First-principles data

In experiments on LiNbO3 (R3c), the linear thermal expansion coefficient is 10 10⁻⁶/K (273 to 673 K, mean linear coefficient), the heat capacity is 96 J/(mol K) (single crystal, 298 K, near-stoichiometric composition) and the standard entropy is 85.4 J/(mol K) (hexagonal, 298 K). With GGA-PBEsol, we obtain for ferroelectric LiNbO$_{3}$ (#161) a min. optical phonon freq. at Γ (imag. as negative) of 149.1 cm-1, a directionally averaged linear coefficient of thermal expansion (CTE) at 300 K of 11.97 ppm/°C, a heat-capacity-weighted average of the mode Grüneisen parameters at 300 K of 1.379, a Cp (300 K) of 96.60 J/(mol K) and a 298.15 K entropy of 87.35 J/(mol K).

In experiments on GaP (F-43m), the linear thermal expansion coefficient is 4.6 10⁻⁶/K (300 K), the linear thermal expansion coefficient is 4.89 10⁻⁶/K (300 K, handbook value), the Grüneisen parameter is 0.76 (high-temperature value, thermal expansion) and the heat capacity is 44.2 J/(mol K) (300 K). In experiments on GaP (zincblende, F-43m), the linear thermal expansion coefficient is 5.3 10⁻⁶/K (single crystal, 300 K, n-type, 1-8e16 cm-3). With GGA-PBEsol, we obtain for wurtzite GaP a min. optical phonon freq. at Γ (imag. as negative) of 73.16 cm-1, a directionally averaged linear coefficient of thermal expansion (CTE) at 300 K of 4.811 ppm/°C, an α$_{⊥c}$(300 K) of 4.737 ppm/°C, a c-axis coefficient of thermal expansion (CTE) at 300 K of 4.960 ppm/°C, a heat-capacity-weighted average of the mode Grüneisen parameters at 300 K of 0.672 and a Cp (300 K) of 43.78 J/(mol K).

Calculations on FrMo$_{3}$O$_{8}$ (#164) with PBEsol, harmonic, at constant volume yield an isochoric heat capacity at T = 298 K from harmonic lattice dynamics (DFT-PBEsol) of 232 J/(mol K).

With GGA-PBEsol, we obtain for K$_{2}$PdBr$_{4}$ (#123) a 298.15 K entropy of 324.66 J/(mol K).

Calculations on AlBNP (#156) with GGA-PBEsol yield a 298.15 K entropy of 45.48 J/(mol K).

With PBEsol+DMFT at 600 K with a fixed double counting, we obtain for monoclinic NiCo$_{2}$Se$_{4}$ (#12) (double counting: fixed, kelvin: 600) a spectral weight on magnetic ions normalised to the total at the poorer edge of the DMFT energy gap, assigned 0 if there is no gap or a broad band sets it of 0.0 % and an electronic heat capacity coefficient by DMFT of 16.1 mJ/(mol K²).

Calculations on LiZr2S4 (Fd-3m) with a learned potential, quasi-harmonic to first order, at constant pressure, on a structure that the potential relaxed and DFT didn't yield a heat capacity at constant pressure at 300 K by a learned potential of 156.1 J/(mol K).

Calculations on Er2Si2O7 (C2/m) with PBEsol, quasi-harmonic to first order, at constant pressure yield a constant-pressure heat capacity at 300 K calculated with PBEsol of 191 J/(mol K).